Computed values

At the HSE06 level, fergusonite lanthanum orthoniobate (-1% biaxial strain in the (010) plane) shows a calculated minimum direct band gap of 5.466 eV. As measured, unstrained LaNbO4 (monoclinic fergusonite, C2/c) has a band gap of 4.35 eV (powder, UV-vis diffuse reflectance).

According to HSE06, Zn diffusing interstitially in orthorhombic disilicon dinitride oxide (doubly positive) has an E_m along [0 0 1] of 0.60 eV.

At the r2SCAN level, the (110) surface of Sc2OsGa in Fm-3m shows a γ_surf of 1.61 J/m^2.

At the r2SCAN+rVV10 level, AuAsSe in Pca2_1 shows a calculated smallest same-k valence-to-conduction gap with SOC of 0.68 eV.

At the r2SCAN+rVV10 level, BiSiTe3 in P-31m shows a m_e* (∥ ab) of 0.32 m₀ and a conduction-band effective mass along c of 0.21 m₀.

According to r2SCAN, Ca2Rh3Ir3B4 in P2/m has a shortest Ir–B distance of 2.17 angstrom, a shortest Rh–B distance of 2.17 angstrom and a nearest-neighbour spacing d(Ca–Ca) of 2.92 angstrom.

At the r2SCAN level, Ca2Mg2CuP3 in P6_3/mmc (at 600 K) shows a phonon frequency below which 50% of the heat is carried of 86 cm-1 and a phonon frequency below which 90% of the heat is carried of 189 cm-1.

At the r2SCAN+rVV10 shifted to the HSE06 gap level, TlBe2NpCl8 in R-3 shows a n_⊥c (λ = 589 nm) of 1.81 and a refractive index along the c axis at 589 nm of 1.83.

At the r2SCAN with HSE06 band edges level, the point defect V_O in zinc monoxide (ZnO) in P6_3mc (site 2b at 1/3 2/3 0.29) (remark: further charges may be stable) shows a (2+/0) level relative to the valence band maximum of 1.46 eV and a (2+/0) level's depth below the conduction band minimum of 0.98 eV.

According to r2SCAN+rVV10, CaLa5Se8 in I-4 has a mean net atomic charge of Ca from Bader analysis of 1.50 e, a mean net atomic charge of La from Bader analysis of 1.76 e and a mean net atomic charge of Se from Bader analysis of -1.29 e.

According to r2SCAN+rVV10, P63mc AlN(10-10) on P-3m1 La2O2Se(01-11) has an ideal work of separation of 1.40 J/m^2, a smallest cross-interface atomic separation of 1.80 angstrom and an interface dipole of 0.833 eV.

At the HSE06 level, interstitial H in BaP8 in P-1 shows a (+/-) level relative to the valence band maximum of 1.05 eV and a (+/-) level's depth below the conduction band minimum of 0.40 eV.

According to r2SCAN, Ca3AlSb3 in Pnma has a bulk elastic modulus of 41 GPa. Experimentally, it has a bulk modulus of 39.1 GPa (speed of sound).

At the r2SCAN+rVV10 level, Imma Ca3GeO(121) on R-3m AgInO2(01-12) shows an ideal work of separation of 1.62 J/m^2 and a smallest cross-interface atomic separation of 2.27 angstrom.

According to r2SCAN+rVV10, Cs2SrCaI6 in Fm-3m has an E_hull of 43 meV/atom, a cohesive energy of the solid of 3.29 eV/atom, a ρ of 3.96 g/cm³ and a DFT+SOC formation energy of -1.825 eV/atom.

At the r2SCAN level, Fe2Rh9Ir in P4/mmm shows a Fe 3d partial density of states at the Fermi level per eV per Fe atom of 0.49, a Rh 4d partial density of states at the Fermi level per eV per Rh atom of 0.94 and an Ir 5d partial density of states at the Fermi level per eV per Ir atom of 1.25.

At the HSE06 level, MnSn2F11 in C2 shows a calculated E_g^dir of 2.91 eV and a calculated band gap with SOC of 2.91 eV.

At the r2SCAN level, a film of Er on 6H-SiC(0001) shows an interfacial energy γ of 0.90 J/m^2.

At the LDA level, Nb2MoS4Se2 in P-6m2 shows an electronic DOS in a window of about ±0.2 eV centered on the Fermi energy of 0.660 states/eV per atom.

At the r2SCAN+rVV10 level, La3CuSiSe7 in P63 shows a ρ of 5.81 g/cm³, an energy relative to competing phases of -58 meV/atom and a cohesive energy of the solid of 5.08 eV/atom. As measured, it has a density of 5.836 g/cm³ (hexagonal, calculated from X-ray cell).

According to r2SCAN+rVV10, BaSrMnTe3 in Pnma has an E_hull of 23 meV/atom, a cohesive energy of the solid of 4.08 eV/atom, a ρ of 5.28 g/cm³ and a DFT+SOC formation energy of -1.552 eV/atom.

At the r2SCAN level, SrZnSn in P6_3/mmc shows a σ_abs/V for a small spherical nanoparticle in water at λ = 400–700 nm of 17 μm²/μm³ and a σ_abs/V for a small spherical nanoparticle in water at λ = 700–1350 nm of 2.7 μm²/μm³.

At the MS0 level, WMoCuAl9 in P312 shows a mean atomic volume of 14.9 Å³/atom.

According to HSEsol, Ti3NbCN3 in R3m has an electronic DOS in a window of about ±0.2 eV centered on the Fermi energy of 0.283 states/eV per atom.